{"formula": "SnS (dopant: Tl, doping density: 10^19/cm³, growth: 500 °C at anion share 1)", "xc": "r2SCAN", "decimal logarithm of the hole number density per cubic centimetre": 20.05, "acceptor ionization energy [eV]": 0.00336, "log₁₀ of the concentration of compensating charges in cm⁻³": 14.06, "log10 of the solubility limit in cm⁻³": 20.36, "supersaturation Δμ [eV]": -0.296}
{"formula": "orthorhombic Li₂Mn₂Fe₇Ge₉", "sg": "Cmmm, orthorhombic", "xc": "DFT-r2SCAN", "magnetic moment per atom [μB per atom]": 0.35}
{"formula": "orthorhombic TlFeBr₃", "sg": "Pnma, orthorhombic", "xc": "r2SCAN+U", "volumetric mass density [g/cc]": 5.80, "ΔE vs. competing phases [meV atom⁻¹]": -20}
{"formula": "rhombohedral SrHgO₂", "sg": "R3̄m, rhombohedral", "case": "biaxially strained by -0.75% in the (0001) plane", "xc": "MACE-MPA-0 (machine-learned potential)", "atomic volume [Å³/atom]": 21.0, "experimental value": "unstrained SrHgO2 (P3221): volume 20.14 Å³/atom (diffraction)"}
{"formula": "Rb2KYBr6", "sg": "P21/c", "xc": "r2SCAN+rVV10", "volumetric mass density [g/cc]": 3.54, "ΔE vs. competing phases [meV atom⁻¹]": 9, "E_coh [eV/atom]": 3.67}
{"formula": "cubic TiN", "sg": "Fm3̄m, cubic", "case": "using the HfN cell parameters", "xc": "DFT-PBEsol", "N(E) within ~0.2 eV of EF [states/eV per atom]": 0.545, "mean Fermi speed [10⁵ m/s]": 5.802, "polarization-averaged intraband plasma energy [eV]": 6.591, "mean ρ0 × λ over crystal directions [10⁻¹⁶ Ω m²]": 6.796, "experimental value": "unstrained TiN (Fm-3m): plasma energy 7 eV"}
{"formula": "monoclinic KSbP₂S₆", "sg": "P2₁, monoclinic", "xc": "r2SCAN+rVV10", "ΔE vs. competing phases [meV atom⁻¹]": 6}
{"formula": "tetragonal MnCuP", "sg": "P4/nmm, tetragonal", "xc": "r2SCAN+rVV10", "atomic volume [Å³/atom]": 13.1}
{"formula": "rhombohedral LiCrGe₂O₆", "sg": "R3, rhombohedral", "xc": "DFT-r2SCAN", "G [GPa]": 113, "modulus of elasticity [GPa]": 285}
{"formula": "tetragonal Hf₃TiH₈", "sg": "I4/mmm, tetragonal", "xc": "DFT (LDA)", "atomic volume [Å³/atom]": 8.0}
{"formula": "D022 NbAl3", "sg": "I4/mmm", "xc": "DFT-PBEsol", "shear sound speed (polycrystalline) [km s⁻¹]": 4.900, "Debye temperature ΘD from the average sound velocity [K]": 642.2}
{"formula": "orthorhombic Tl₂Cd₂Te₃", "sg": "Cmc2₁, orthorhombic", "xc": "DFT-r2SCAN", "volumetric mass density [g/cc]": 6.51, "ΔE vs. competing phases [meV atom⁻¹]": 70, "E_coh [eV/atom]": 2.28}
{"formula": "Mn3RuOs", "sg": "Imm2", "xc": "DFT-r2SCAN", "ΔHf [eV/atom]": -0.09}
{"formula": "Pt2BeZn", "sg": "P4/mmm", "xc": "DFT-r2SCAN", "magnetic moment per atom [μB per atom]": 0.00}
{"formula": "SiSn", "sg": "P-6m2", "xc": "MS2", "calculated lowest direct bandgap [eV]": 0.577}
{"formula": "VCo3Ni", "sg": "Cm", "xc": "DFT-r2SCAN", "atomic volume [Å³/atom]": 11.1}
{"formula": "hexagonal InTe", "sg": "P6₃/mmc, hexagonal", "case": "2D sheet, 2 layers thick", "xc": "r2SCAN+D3(BJ)", "cleaving energy [J m⁻²]": 0.24}
{"formula": "Mg2TaCu3P4", "sg": "P-42m", "xc": "DFT (LDA)", "high-frequency dielectric constant ε∞": 10.58, "lowest Γ-point optical vibrational wavenumber [cm⁻¹]": 95, "wavenumber of the highest vibrational mode at the Brillouin zone center with TO–LO splitting [cm⁻¹]": 417}
{"formula": "Ga₂SeS", "case": "2D sheet", "xc": "PBE+D3(BJ)", "calculated lowest direct bandgap [eV]": 2.338}
{"formula": "orthorhombic AlB₅N₄P₂", "sg": "Amm2, orthorhombic", "xc": "MACE-MPA-0+D3(BJ) (machine-learned potential)", "lowest Γ-point phonon frequency excluding acoustic modes (imaginary reported as negative) [cm⁻¹]": -187.8}
{"formula": "hexagonal NbRh", "sg": "P6₃/mmc, hexagonal", "xc": "DFT-r2SCAN", "volumetric mass density [g/cc]": 9.146, "nearest-neighbor distance averaged over all atoms [Å]": 2.625, "lattice constant a [Å]": 3.902, "unit cell dimension c [Å]": 5.392, "mean distance between the rhodium site and the 8 closest atoms [Å]": 2.643}
{"formula": "tetragonal Cs₂CaCl₄", "sg": "I4/mmm, tetragonal", "xc": "r2SCAN, of the electrons alone", "birefringence Δn": 0.001, "refraction index": 1.583}
{"formula": "tetragonal Mg₂ZrTiO₆", "sg": "P4/mmm, tetragonal", "xc": "rSCAN", "remark": "doubtful", "hole conductivity effective mass (directional harmonic mean) [mₑ]": 1.599}
{"formula": "Au2IBr", "sg": "I41md", "xc": "r2SCAN+rVV10", "magnetic moment per atom [μB per atom]": 0.00}
{"formula": "elpasolite-type K2NaGaF6", "sg": "Fm-3m", "xc": "DFT-PBEsol", "volumetric mass density [g/cc]": 3.36}
{"formula": "Sr3SiI2", "sg": "Immm", "xc": "derived from G₀W₀@r2SCAN", "calculated absolute offset of the G₀W₀ energy gap Eg from 1.7 eV [eV]": 0.93}
{"formula": "antifluorite Li₂S", "sg": "Fm3̄m, cubic", "xc": "PET-OMat-S (machine-learned potential)", "average lattice thermal conductivity at 300 K [W/(m K)]": 11.44, "isotopically pure lattice thermal conductivity κ_pure at 300 K, averaged over x, y and z [W/(m K)]": 11.91}
{"formula": "tetragonal AgIn₅Po₈", "sg": "P4̄2m, tetragonal", "xc": "r2SCAN+rVV10", "volumetric mass density [g/cc]": 7.44, "ΔE vs. competing phases [meV atom⁻¹]": 6, "E_coh [eV/atom]": 2.80, "N(EF) [per eV per atom]": 0.01}
{"formula": "orthorhombic Pb₂ZrTiO₆", "sg": "Pmm2, orthorhombic", "case": "-2% [001] uniaxial strain", "xc": "DFT-PBE", "lattice constant a [Å]": 4.056, "lattice constant b [Å]": 8.024, "unit cell dimension c [Å]": 4.363, "volumetric mass density [g/cc]": 7.595, "nearest-neighbor distance averaged over all atoms [Å]": 2.048, "shortest bond length from Pb to its first coordination sphere [Å]": 2.490}
{"formula": "orthorhombic LiCoMnO₄", "sg": "Imma, orthorhombic", "xc": "DFT-r2SCAN", "atomic volume [Å³/atom]": 9.2}
{"formula": "L10 TiAl", "case": "biaxially strained by +1.5% in the (001) plane", "xc": "MEAM (force field)", "strain energy per atom [meV atom⁻¹]": 1.918, "mean biaxial stress (tension positive) [GPa]": 1.077}
{"formula": "orthorhombic CsBaSb", "sg": "Pnma, orthorhombic", "xc": "r2SCAN+rVV10", "magnetic moment per atom [μB per atom]": 0.00}